InSnF3 in Cmc2_1, orthorhombic by r²SCAN+rVV10 -> electrons per atom (filled shells, In 5s) 1.6, band centre from the valence band top (filled shells, In 5s) -1.74 eV, electrons per atom (filled shells, In 5p) 0.7, band centre from the valence band top (filled shells, In 5p) -3.14 eV, electrons per atom (filled shells, Sn 5s) 1.7, band centre from the valence band top (filled shells, Sn 5s) -4.21 eV
EuSbO4 in P21/c, at 600 K by DFT-r2SCAN -> cubic forces at classical thermal displacements percent of harmonic 20, four phonon percent of heat carrying phonons scattering 13, tunnelling percent of conductivity 19
KTlCoI4 in P21/m by r²SCAN+U+rVV10 -> energy above hull 4 meV/atom, density 4.91 g/cm³, formation energy with spin-orbit coupling -0.773 eV/atom
Ra4Pd in P2/m by r²SCAN+rVV10 -> absorption of a small sphere in water (400 to 700 nm) 42 μm²/μm³, absorption of a small sphere in water (700 to 1350 nm) 7.5 μm²/μm³
Ti4V(PO4)6 in R-3, rhombohedral by r²SCAN+U shifted to the HSE06 gap -> refractive index at long wavelengths 1.87, electronic permittivity 3.49, refractive index at 589 nm 1.98, birefringence at long wavelengths 0.044, birefringence at 589 nm 0.170, onset of direct absorption at 1 per μm 2.34 eV
VB2 in R-3m by r²SCAN+rVV10 -> volume 8.8 Å³/atom [measured: VB2 (P6/mmm): volume 7.93 Å³/atom (295 K, diffraction)]
ThCr2Si2-type NpCo2Si2 by PBEsol+SOC -> calculated band gap 0.00 eV
Nb4InC2O in P-6m2, hexagonal by DFT-r2SCAN -> mean Bader basin volume (Nb) 13.1 Å³, mean Bader basin volume (In) 23.4 Å³, mean Bader basin volume (C) 11.1 Å³, mean Bader basin volume (O) 11.8 Å³